DFT (r2SCAN) run on CuSb (Cmcm) finished: volume = 21.0 Å³/atom
r2SCAN+rVV10 run on ZnNiF6 (R-3) finished: volume = 10.8 Å³/atom
r2SCAN+rVV10 run on C10H13NO (P21) finished: volume = 8.9 Å³/atom
r2SCAN+rVV10 run on C10H9CdNO8 (P-1) finished: volume = 9.7 Å³/atom
hybrid DFT (HSE06) run on K5H4F (C2/m) finished: volume = 21.9 Å³/atom
DFT (r2SCAN) run on CoPt14Zn (Amm2) finished: volume = 15.0 Å³/atom
DFT (r2SCAN) run on In7AlN4P4 (P3m1) finished: volume = 19.7 Å³/atom
DFT-PBEsol run on InAl4AsSb4 (I-4), at 1 GPa finished: volume = 28.3 Å³/atom
DFT (r2SCAN) run on BaCa3(O2)4 (P2/c) finished: volume = 13.7 Å³/atom
r2SCAN+D3(BJ) run on AlBiSe (P2_1/m), +1.2% uniaxial strain along [010] finished: volume = 30.0 Å³/atom
optB86b-vdW run on fcc Ir (Fm-3m) finished: volume = 14.4 Å³/atom [experiment: volume 14.15 Å³/atom (diffraction)]
PET-MAD-S 1.6 (machine-learned potential) run on CsRbGeCl4 (I4mm), -1% uniaxial strain along [110] finished: volume = 32.9 Å³/atom
DFT (r2SCAN) run on Mo6ZnSi (Pm-3) finished: volume = 14.7 Å³/atom
rSCAN run on CrRh3 (Pm-3m) finished: volume = 13.6 Å³/atom
r2SCAN+rVV10 run on Cu2Hg2O5 (P-1) finished: volume = 12.3 Å³/atom
DFT (r2SCAN) run on TiFeRuGe (F-43m) finished: volume = 12.9 Å³/atom
r2SCAN+U+rVV10 run on K3HgMn2Cl9 (P-3m1) finished: volume = 26.1 Å³/atom
DFT (r2SCAN) run on NaSiP (Cmcm) finished: volume = 20.0 Å³/atom
DFT (r2SCAN) run on Zn2SnS4 (I-42m) finished: volume = 22.5 Å³/atom
DFT (r2SCAN) run on YIr2In (Fm-3m) finished: volume = 18.2 Å³/atom
B3PW91 run on rock-salt SrO (Fm-3m) finished: volume = 17.3 Å³/atom [experiment: volume 14.99 Å³/atom (diffraction)]
SG4 run on HfTiSi2 (Amm2) finished: volume = 15.7 Å³/atom
PET-OMAD-S (machine-learned potential) run on Cd2SSe (P4/mmm) finished: volume = 21.1 Å³/atom
BEEF-vdW run on LuWO4 (P2/c), +0.8% biaxial strain in the (010) plane finished: volume = 12.5 Å³/atom